Calculated properties

When TbMgInCl6 (P-31c) is calculated with r2SCAN+rVV10 (remark: 4f levels left out), the theoretical least direct gap is 3.85 eV. When Y2NICl2 (C2/m) is calculated with r2SCAN+rVV10, the mean Bader charge (Y) is 2.04 e, the mean Bader charge (N) is -1.86 e, the mean Bader charge (I) is -0.68 e and the mean Bader charge (Cl) is -0.77 e. We ran r2SCAN+rVV10 on Ca(SH)Br (P63mc) and found that its mean Bader charge (Ca) is 1.56 e, its mean Bader charge (H) is 0.02 e, its mean Bader charge (S) is -0.79 e and its mean Bader charge (Br) is -0.79 e. We ran r2SCAN meta-GGA on KNaLi2(SO4)2 (P212121) and found that its electron mass (along b) is 0.58 m_e, its electron mass (along a) is 0.59 m_e and its electron mass (along c) is 0.64 m_e. We ran r2SCAN meta-GGA on Al3SiS6(10-12) (P-6) and found that its surface energy is 0.3 J/m². We ran r2SCAN meta-GGA on Pr3Ni6Si2 (Im-3m) and found that its plasma frequency is 1.37 eV, its rms Fermi velocity is 1.86 ×10⁵ m/s and its resistivity times mean free path is 56.3 ×10⁻¹⁶ Ω m². When NbWB2 (P1) (P1 order with 55% unlike pairs) is calculated with r2SCAN meta-GGA, the density of states within about 0.4 eV of the Fermi level is 0.335 states/eV per atom and the energy relative to the Amm2 order is 1.701 meV/atom. When scandium diboride (10-11)/Hf2N2S(0001) is calculated with r2SCAN+rVV10, the shortest distance across is 1.60 Å and the interface dipole is -0.440 eV. When Ta2Pt3 (I4/mmm) is calculated with AM05, the energy of formation is -0.6 eV per atom. When In3Al2NSb4 (Imm2) is calculated with DFT (PBEsol), the energy of formation is -0.1 eV per atom. We ran r2SCAN+rVV10 with HSE06 band edges on a bismuth oxyiodide (001)/zinc aluminate (100) stack and found that its valence offset (film less substrate) is 1.37 eV and its conduction offset (film less substrate) is -2.65 eV. When interstitial As in GaAl3O6 (R-3) is calculated with r2SCAN, against HSE06's band edges, the defect's donor level, below the conduction-band bottom is 1.72 eV, the defect's acceptor level, above the valence-band top is 5.16 eV and the defect's deepest level, from the nearer band edge is 2.57 eV. When WMo2Ru5 (Fmm2) is calculated with r2SCAN meta-GGA, the theoretical band gap is 0.0 eV. When Sr2As6O11 (P1) is calculated with r2SCAN meta-GGA, the electrons per atom (filled shells, As 4s) is 1.3, the band centre from the valence band top (filled shells, As 4s) is -7.19 eV, the electrons per atom (filled shells, As 4p) is 1.8, the band centre from the valence band top (filled shells, As 4p) is -4.03 eV, the electrons per atom (filled shells, O 2p) is 5.0 and the band centre from the valence band top (filled shells, O 2p) is -3.24 eV. When C on O's site next to Sn on In's site in bixbyite In2O3 (Ia-3) is calculated with PBE0, the metastable transition level above valence band (+2/+1) is 2.72 eV and the metastable transition level above valence band (+1/0) is 2.69 eV. We ran r2SCAN meta-GGA on Ba7Ge(BO3)6 (R-3) and found that its shear modulus is 30.3 GPa, its Young's modulus is 80.0 GPa, its Poisson ratio is 0.32, its density is 4.96 g/cm³, its hydrostatic bulk modulus is 71.2 GPa and its universal anisotropy index is 0.14. When crystalline Ta3Ni on an a-HfO2 substrate, with 7 O/nm² at the interface is calculated with r2SCAN with HSE06 band edges (remark: a learned potential made the glass; doubtful), the hole barrier is 3.927 eV. When Y12Co6Pb (Im-3) is calculated with r2SCAN meta-GGA, the Curie temperature is 203 K, the mean field temperature is 346 K and the Curie Weiss temperature is 346 K. We ran r2SCAN meta-GGA on Fr2NpF6 (P-3m1) and found that its electron density of states mass is 23 m_e, its effective density of conduction states at 300 K is 2.8e+21 per cm³, its distance to the next conduction band of its spin is 0.19 eV, its hole density of states mass is 29 m_e, its effective density of valence states at 300 K is 3.9e+21 per cm³ and its distance to the next valence band of its spin is 0.05 eV. When CsRbHfBr6 (P-31c) is calculated with r2SCAN+rVV10, the electrons per atom (filled shells, Cs 5p) is 6.0, the band centre from the valence band top (filled shells, Cs 5p) is -6.69 eV, the electrons per atom (filled shells, Rb 4p) is 6.0, the band centre from the valence band top (filled shells, Rb 4p) is -9.23 eV, the electrons per atom (filled shells, Hf 5d) is 2.5 and the electrons per atom (filled shells, Br 4p) is 5.5. When Rb2Pu3O8(SeO3)2 (P-1) is calculated with r2SCAN meta-GGA, the nearest neighbours (Se–O) is 1.69 Å, the nearest neighbours (Pu–O) is 1.77 Å and the nearest neighbours (Rb–O) is 2.87 Å. When C3H11ClNOP (P-1) is calculated with r2SCAN+rVV10, the volume is 10 Å³ per atom. In the lab, C3H11ClNOP (P-1) shows a volume of 9.91 Å³/atom (106 K, diffraction). We ran HSE06 hybrid DFT on CeBr3Cl (Imma) and found that its theoretical least direct gap is 1.96 eV, its theoretical band gap with spin-orbit coupling is 1.83 eV and its theoretical least direct gap with spin-orbit coupling is 1.83 eV. When YScNiCu (Amm2) is calculated with r2SCAN meta-GGA, the resistivity times mean free path along worst axis is 24.9 ×10⁻¹⁶ Ω m². We ran r2SCAN meta-GGA on EuIr4In2Ge4 (I-42m) (at 300 kelvin) and found that its frequency below which heat is carried (50%) is 42 cm-1 and its frequency below which heat is carried (90%) is 94 cm-1. When Ba4PdTi2O10 (Cmce) is calculated with r2SCAN meta-GGA, the vibrational free energy (50 K) is 56 meV/atom, the vibrational free energy (100 K) is 54 meV/atom, the vibrational free energy (200 K) is 41 meV/atom, the vibrational free energy (298 K) is 20 meV/atom, the vibrational free energy (600 K) is -82 meV/atom and the vibrational free energy (1000 K) is -274 meV/atom. When NiFeO(PO4) (Pnma) is calculated with r2SCAN+U, the electrons per atom (filled shells, Ni 3d) is 8.2, the band centre from the valence band top (filled shells, Ni 3d) is -2.61 eV, the electrons per atom (filled shells, Fe 3d) is 5.6, the band centre from the valence band top (filled shells, Fe 3d) is -5.75 eV, the electrons per atom (filled shells, P 3p) is 1.0 and the band centre from the valence band top (filled shells, P 3p) is -6.02 eV. When SrYCuTe3 (Cmcm) is calculated with r2SCAN+rVV10, the field gradient Vzz (Cu) is 0.70 ×10²¹ V/m², the field gradient's asymmetry (Cu) is 0.68, the quadrupole coupling size (Cu) is 3.73 MHz and the highest NQR line (Cu) is 2.00 MHz. When melt-quenched amorphous silicon-boron-carbon-nitrogen (17 at.% Si, 35 at.% B, 30 at.% C and 18 at.% N, ρ = 3.053 g/cm³) is calculated with r2SCAN meta-GGA (remark: a learned potential made the glass), the static dielectric constant is 13.2. When cesium tin fluoride (CsSnF3) (Pnma) is calculated with r2SCAN meta-GGA, the rms displacement at 298 K (Cs, a) is 0.185 Å, the rms displacement at 298 K (Cs, b) is 0.156 Å, the rms displacement at 298 K (Cs, c) is 0.156 Å, the rms displacement at 298 K (Sn, a) is 0.158 Å, the rms displacement at 298 K (Sn, b) is 0.125 Å and the rms displacement at 298 K (Sn, c) is 0.148 Å. When NbPd6Sb (P4/mmm) is calculated with r2SCAN meta-GGA, the unscreened plasma energy of free electrons is 3.52 eV, the least unscreened plasma energy over polarisations is 3.25 eV, the sunlight absorbed by an opaque piece is 39 %, the daylight through a 10 nm film is 16 %, the width of hyperbolic range is 0.00 eV and the mean interband ε2 from 800 to 2500 nm is 44. We ran HSE06 hybrid DFT on the hydrogen interstitial in Zn3In2Se6 (R3) and found that its transition level above valence band (+1/-1) is 1.67 eV and its transition level below conduction band (+1/-1) is 0.22 eV.